Calculated properties

1. Ba2FeSnO6 (Fm-3m): r2SCAN+U wavelength (dip in reflectance) 600 nm, reflectance (dip in reflectance) 2 %
2. LaFePoO6 (P-31c): r2SCAN+U nearest neighbours (Fe–O) 2.03 Å, nearest neighbours (Po–O) 2.04 Å, nearest neighbours (La–O) 2.46 Å
3. YSnTe3 (R3m): r²SCAN volume 34.3 Å³ per atom
4. InAsSe (Pnma), V_As center, optimal growth conditions for forming the defect: r2SCAN+rVV10 with HSE06 band edges formation energy with Fermi level at valence band top (charge 0) 1.45 eV, formation energy with Fermi level at valence band top (charge -1) 1.50 eV
5. TaGe2 (P6222), dilute P solute: r²SCAN (remark: it replaces Ge; with a chemical potential of 0.0 eV for the replaced atom) heat of solution from its element -0.26 eV
6. Zr2NiSi (P2_1/m): r²SCAN elastic constant (C11) 262 GPa, elastic constant (C12) 92.6 GPa, elastic constant (C13) 82.5 GPa, elastic constant (C22) 216 GPa, elastic constant (C23) 139 GPa, elastic constant (C33) 189 GPa
7. Cs2AgInCl6 double perovskite (Fm-3m): PBE0 volume 29.7 Å³ per atom [lab value: volume 28.68 Å³/atom (213 K, diffraction)]
8. FeNi2Te4 (C2/m), biaxially strained by +3% in the (001) plane, cell otherwise fixed: r2SCAN+rVV10 theoretical band gap 0.00 eV
9. C12H24Cl2CuN4O18Sr2 (P-1): r2SCAN+rVV10 shifted to the HSE06 gap onset of direct absorption at 1 per μm 4.27 eV, theoretical onset above band gap 0.61 eV, onset of direct absorption at 10 per μm 4.70 eV, direct absorption at 589 nm 0.00 per μm, efficiency of an ideal solar cell 0.5 μm thick by direct absorption 0.0 %
10. B2 ZnY (Pm-3m): PET-OMAD-S (machine-learned potential) volume 21.8 Å³ per atom [lab value: volume 22.90 Å³/atom (diffraction)]
11. Sn(PO4)F (Pnma), conduction electrons: HSE06 + spin-orbit coupling Seebeck coefficient at 900 K (doping 1e+18 per cm³) -544 μV/K, Seebeck coefficient at 900 K (doping 1e+19 per cm³) -347 μV/K, Seebeck coefficient at 900 K (doping 1e+20 per cm³) -164 μV/K
12. WMoCr2 (Fm-3m): r²SCAN wavelength (dip in reflectance) 420 nm, reflectance (dip in reflectance) 57 %